Calculated properties

Ba(O2)5 in P4/mcc / r2SCAN+rVV10 / volumetric mass density: 2.97 g/cm^3
Ba5Ag2Bi in I4/mcm / DFT-r2SCAN (remark: the magnetic order is undecided) / maximum local moment m_max: 0.04 Bohr magnetons / spontaneous magnetization: 0.01 T / absolute DOS spin polarization at EF: 5 %
Pd2Pt2CoNi in P21/m, m/n superlattice, m = 2, n = 2 / DFT-HSE06 / near-Fermi-level density of states (DOS, window half-width ≈ 0.4 eV): 0.342 states/eV per atom / spin polarisation near the Fermi level: -21.60 % / max. atomic spin moment ms: 2.414 Bohr magnetons
C18H15AgN4O4 in P-1, electrons in the conduction band / r2SCAN + SOC (remark: The electrons are so heavy that they may hop rather than move in bands, which the calculation assumes) / maximum power factor per unit relaxation time (PF/τ) at 300 K: 4.9 ×10¹⁰ W/(m K² s) / maximum power factor per unit relaxation time (PF/τ) at 600 K: 4.2 ×10¹⁰ W/(m K² s) / maximum power factor per unit relaxation time (PF/τ) at 900 K: 4.8 ×10¹⁰ W/(m K² s)
Li3UN3 in Pm-3m / r2SCAN, harmonic / lowest optical phonon frequency ω_opt(Γ) in r2SCAN (< 0 if imaginary): 209 cm⁻¹ / highest optical phonon frequency at the Gamma point calculated with r2SCAN without LO/TO splitting: 542 cm⁻¹ / softest cell-doubling zone-boundary phonon in r2SCAN (imaginary frequencies given as negative): 89 cm⁻¹ / r2SCAN most negative phonon frequency (0 if no imaginary modes): 0 cm⁻¹ / upper limit of the r2SCAN phonon spectrum: 824 cm⁻¹ / mean phonon wavenumber at the r²SCAN level: 348 cm⁻¹
L21 Au2TiIn / DFT-r2SCAN / unscreened Drude plasma frequency ħω_p: 3.98 eV / lowest plasmon energy ħω_pl: 11.21 eV / solar absorptance of an opaque sample: 45 % / visible light transmittance of a 10 nm film: 19 % / ⟨ε2^inter⟩ (800–2500 nm): 27
Y2BeO4 in Pnma / DFT-r2SCAN / effective mass of holes in the c direction: 1.4 m₀ / hole effective mass along [010]: 5.0 m₀ / a-axis hole mass mh,a: 5.1 m₀
Sr(001)/anti-CdI2-type Ta2C(0001) stack / r2SCAN+rVV10 / work of separation: 1.82 J m-2 / work of adhesion Wad (at most 2γ_metal): 0.84 J m-2 / Young–Dupré contact angle: 0 deg / interlayer distance at the interface: 2.97 Å
Eu2MgH6 in P-3m1 / MACE-MPA-0 (machine-learned potential) / formation enthalpy: -0.5 eV atom⁻¹
chalcopyrite ZnSiAs2 in I-42d / r2SCAN+D4 / volume per atom: 21 A^3/atom
BaSrZnGa in F-43m / DFT-r2SCAN / Ba 5d contribution to N(EF) in states per eV per Ba atom: 0.72 / Sr 4d contribution to N(EF) in states per eV per Sr atom: 0.53 / Zn 3d contribution to N(EF) in states per eV per Zn atom: 0.008 / Ga 4s contribution to N(EF) in states per eV per Ga atom: 0.034 / Ga 4p contribution to N(EF) in states per eV per Ga atom: 1.80
CsAlH5As3O12 in Cc / DFT-r2SCAN / shear modulus of elasticity: 23.9 GPa / Young's modulus E: 60.0 GPa / Poisson ratio: 0.26 / volumetric mass density: 3.73 g/cm^3 / bulk modulus −V(∂P/∂V): 39.0 GPa / elastic anisotropy (universal index): 0.66; vs experimental value: CsAlH5As3O12 (monoclinic): density 3.756 g/cm³ (calculated from X-ray cell)
CaRh2Al3 in Cmcm / DFT-r2SCAN / spectral reflectance R(λ) at 450 nm: 39 % / spectral reflectance R(λ) at 550 nm: 54 % / spectral reflectance R(λ) at 633 nm: 58 % / spectral reflectance R(λ) at 650 nm: 58 %
Ag2InBS4 in I-4 / DFT-PBEsol / harmonic mean of the directional hole effective masses: 0.705 m₀
Ca3YPd8 in R3m / DFT-r2SCAN / DOS at the Fermi level: 0.68 per eV per atom
MgTiRh2 in P4/mmm / DFT-r2SCAN / plasma energy: 2.79 eV / root-mean-square Fermi velocity: 4.48 ×10⁵ m/s / bulk resistivity × electron mean free path: 32.4 ×10⁻¹⁶ Ω m² / ωp,min: 2.16 eV / largest intraband plasma frequency: 3.06 eV / electrical resistivity times electron mean free path (ρ·λ) for transport along the best axis: 27.1 ×10⁻¹⁶ Ω m²
MgInSn2 in P4/mmm / DFT-r2SCAN / ⟨V_Bader⟩(Mg): 8.5 Å³ / ⟨V_Bader⟩(In): 26.8 Å³ / ⟨V_Bader⟩(Sn): 32.5 Å³
ordered Ba0.5Sr0.5S in R-3m / r2SCAN+rVV10 / in-plane (ab) electron effective mass: 0.43 m₀ / electron m* (∥ c): 0.44 m₀
Cs3AuBr2 in I4/mmm, on the lattice of Cs3AuI2 / revTPSS / theoretical band-gap energy: 3.1 eV
PdGeSeS2 in C2/m, N substituting for Se, growth conditions giving the lowest defect formation energy / r2SCAN+rVV10 with HSE06 band edges / defect formation energy at the valence band maximum (q = +1): 3.18 eV / defect formation energy at the valence band maximum (q = 0): 3.25 eV / defect formation energy at the valence band maximum (q = -1): 4.58 eV
cubic K2O(110) on a tetragonal HgCdTe2(001) [zincblende (100)] substrate / r2SCAN+rVV10 / work of separation: 0.75 J m-2 / shortest interatomic distance across the interface: 2.13 Å / interface dipole barrier: -2.23 eV
Mg2CdBr6·12H2O in R-3 / r2SCAN+rVV10 / ΔE_hull: 0.0 meV atom⁻¹ / cohesive energy: 3.52 eV atom⁻¹ / volumetric mass density: 2.65 g/cm^3
rock-salt RbBr in Fm-3m, using the r2SCAN-rVV10 relaxed structure / DFT-r2SCAN (remark: of the electrons alone, at long wavelengths) / refr. index: 1.56 / linear birefringence: 0.000; vs experimental value: refractive index 1.553 (powder, at 589 nm, grain immersion in white light)
TlCdAsTe3 in P21/m / r2SCAN+rVV10 / As quadrupolar coupling magnitude: 47.2 MHz / highest As NQR frequency: 25.1 MHz